Calculated properties

We ran G₀W₀@r2SCAN (with r2SCAN's spin-orbit coupling added) on NaSbSe2 (R-3m) and found that its calculated minimum direct band gap (G0W0+SOC) is 1.41 eV and its calculated energy of the minimum direct gap above E_g in G₀W₀ with SO coupling is 0.22 eV. We ran revPBE+D3 on the (100) surface of GaAl2Sb3 (Imm2) (4.4 Å film) and found that its conduction band minimum below the vacuum level is 3.36 eV. When NaLaZr2O6 (Amm2) is calculated with MS2, the calculated E_g (direct) is 4.045 eV. We ran r2SCAN on copper zinc gallium sulfide (CuZn2GaS4) (I-4) and found that its signed distance to the hull of all other phases (positive above) is 5 meV/atom. We ran PBE on hafnium carbide (HfC2) (P6/mmm) and found that its mean atomic volume is 9.7 Å3/atom. We ran LDA on Ru3OsSi4 (Im-3m) and found that its density of states N(E) averaged over approximately E_F ± 0.4 eV is 0.152 states/eV per atom and its E_mix (ref. OsSi and RuSi, both Pm-3m) is 1.947 meV/atom. When CsF (Fm-3m) is measured, the density is 4.5 g/cm³ (B1) and the cohesive energy is 3.567 eV per atom. We ran r2SCAN on rock-salt CsF (Fm-3m) and found that its density ρ is 4.64 g/cm^3 and its E_coh is 3.64 eV per atom. When strontium tin telluride (Sr4SnTe5) (Imm2) (gap: HSE06, wavelength: 589, thickness: 500) is calculated with r2SCAN with spin-orbit coupling, by independent particles and with the shift to HSE06's gap, where absorption reaches 1 per μm, the photon energy at which the absorption coefficient reaches 1 μm⁻¹ with spin-orbit coupling is 1.20 eV. We ran r2SCAN on antifluorite Rh2P and found that its resistivity ρ at 300 K is 3.9 μΩ-cm. In the lab, TeO2 (alpha, tetragonal paratellurite, P41212) shows an electronic permittivity of 5.38 (single crystal, along c, 300 K, FT-IR reflectance). We ran r2SCAN on TeO2 (P-42_1m) and found that its high-frequency dielectric constant ε_∞ is 4.19. When a neutral W-on-Ge antisite in WMoGeSi3 (P4mm) (24-atom cell) is calculated with PBEsol, the average outward displacement of the defect's nearest neighbors is 0.001 Å and the largest displacement of a host atom is 0.025 Å. When BaSeS (Cc) is calculated with r2SCAN+rVV10, the E_f is -1.64 eV per atom. When barium zinc selenide (Ba2ZnSe3) (Pnma) is calculated with r2SCAN+rVV10, the mean atomic volume is 29.5 Å3/atom. We ran r2SCAN on the Hf-Cu-Be compound HfCu4Be (R3m) and found that its spectral width of the hyperbolic region is 0.00 eV, its chroma C* is 5, its L* is 85, its red–green coordinate a* is -1, its b* is 5 and its lowest plasma energy E_p over electric-field directions is 1.84 eV. We ran PBE on HfSeS (P3m1) and found that its density ρ is 5.76 g/cm^3 and its E_coh is 5.49 eV per atom. We ran r2SCAN on thallium lanthanum manganese sulfide (TlLa2MnS5) (I4/mcm) and found that its mean atomic volume is 24.7 Å3/atom. We ran r2SCAN on In2Ti3TeO12 (C2) and found that its calculated band gap is 2.93 eV. When Ir2P (Fm-3m) is calculated with PBEsol, the E_f is -0.44 eV per atom. When cesium silver chromium bromide (Cs2AgCrBr6) (Fm-3m) is calculated with r2SCANh, the E_g (r2SCANh) is 2.14 eV and the ΔE_g (smallest vertical gap minus band gap, r²SCANh) is 0.00 eV. When TmIrPt2B (P4mm) is calculated with PBE, the density ρ is 16.20 g/cm^3 and the N(E_F) is 0.46 per eV per atom. We ran r2SCAN+U on lanthanum cobalt chromium oxide (La2CoCrO6) (R-3) and found that its density ρ is 7.04 g/cm^3 and its signed distance to the hull of all other phases (positive above) is 0 meV/atom. When a 2D form of niobium molybdenum sulfide (NbMoS4) (-1% in-plane biaxial strain) is calculated with revPBE, the workfunction is 5.89 eV. When Hg6GeSe (P3m1) is calculated with r2SCAN+rVV10, the calculated band gap is 0.00 eV. When barium erbium oxide (BaEr2O4) (Pnma) is calculated with r2SCAN, the density ρ is 8.41 g/cm^3 and the signed distance to the hull of all other phases (positive above) is -17 meV/atom.